InScAl2N4 in P3m1, at 9 GPa | DFT (PBE) | ε(0) 10.7
IrSbTe in P213 | r2SCAN+rVV10 (remark: without LO-TO splitting) | highest-frequency Γ mode without LO–TO splitting 210 cm^-1
ordered YSe0.5S0.5 in R-3m | DFT (PBE) | incompressibility 83 GPa
Cu2O, doped with 10^17.41 cm⁻³ Li and 10^20.3 cm⁻³ Ag, grown at 1100 °C with anion share 1 and 10^0 bar of hydrogen, annealed at 490 °C | VASP (PBEsol with hybrid band edges) (remark: hydrogen from H2 or its compound with the anion, whichever gives it the lower chemical potential) | acceptor depth 0.145 eV
La2RhIrGe2 in P-4m2 | r2SCAN meta-GGA | ΔHf -0.90 eV atom⁻¹
2H-WSSe in P63mc | PBE+D3(BJ) | ΔHf -0.75 eV atom⁻¹
Rb2LiGaF6 in R-3m | r2SCAN meta-GGA | ΔHf -3.10 eV atom⁻¹
GaSe (dopant: Cd, doping density: 10^16.55/cm³, growth: 900 °C at anion share 1) | Our DFT code (r2SCAN) | common logarithm of the number of holes per cubic centimeter 16.40 | log10 of the compensating charge concentration in cm⁻³ 14 | log₁₀(solubility/cm⁻³) 18.03 | supersaturation Δμ -0.418 eV
BaCoO3 (barium cobaltite) in P212121 | r2SCAN meta-GGA | largest local moment 2.74 μB | μ_0M_s 0.00 T | energy by which FM order is favored over the best competing order -310 meV per magnetic atom; vs observed: BaCoO3 (hexagonal, chains of face-sharing CoO6 octahedra, P63/mmc): ordered moment = 0.53 μB (for Co, neutron powder diffraction)
RbAlCl4 in I41/a | r2SCAN+rVV10 | ΔHf -2.09 eV atom⁻¹
beta-tin, at a pressure of 1.5 GPa | r2SCAN meta-GGA | DOS within ~0.2 eV of EF 0.434 states/eV per atom | mean carrier speed at the Fermi energy 13.50 10⁵ m/s
KAsSeS in Cm | DD-r2SCANH with spin-orbit coupling | smallest vertical gap relative to the band gap Eg, both from DD-r2SCANH 0.20 eV
Ba4O2TeSe in P4mm | r2SCAN+rVV10 | total magnetic moment per atom 0.00 μ_B/atom
ordered Sn0.5Si0.5 in P63mc | HSE06+D3 | ΔHf 0.15 eV atom⁻¹
luzonite Ga0.75Al0.25As in P-43m, at a pressure of 4 GPa | r2SCAN meta-GGA | ε(0) 11.9
ZnInSbTe in R3m | HSE06 hybrid DFT | computed bandgap energy 1.02 eV
Ra3PbSe in Pnma, temperature: 300 | Boltzmann equation in PET-MAD, on a structure that the potential relaxed and DFT didn't | coherence fraction κC/κL at 300 K (MLIP, BTE) 20 % | MLIP-BTE ratio of four-phonon to total scattering for heat-conducting modes at T = 300 K 15 % | Λ50 at 300 K (phonon BTE, MLIP) 12.9 nm
TaRuCN in P-6 | r2SCAN meta-GGA | DOS within ~0.4 eV of EF 0.538 states/eV per atom
RbNaO in P4/nmm | r2SCAN+rVV10 | mean atomic volume 17.4 Å³ per atom
ScMg2H7 in I4/mmm | r2SCAN meta-GGA | mass density 2.14 g/cc | energy above the convex hull of competing phases 83 meV atom⁻¹ | cohesive energy (E_coh) 2.70 eV atom⁻¹ | DOS at EF 0.03 per eV per atom
Na3Ru4O12 in R-3m | r2SCAN meta-GGA | ΔHf -1.23 eV atom⁻¹
MgGa2Te4 in I-4 | r2SCAN+rVV10 | ΔHf -0.57 eV atom⁻¹
BaZn2P2 in I4/mmm | BLYP | DOS within ~0.2 eV of EF 0.027 states/eV per atom
Cs3CoO4 in C2/m | r2SCAN+U (remark: the magnetic order is undecided) | largest local moment 2.83 μB | μ_0M_s 0.30 T | energy by which FM order is favored over the best competing order 1 meV per magnetic atom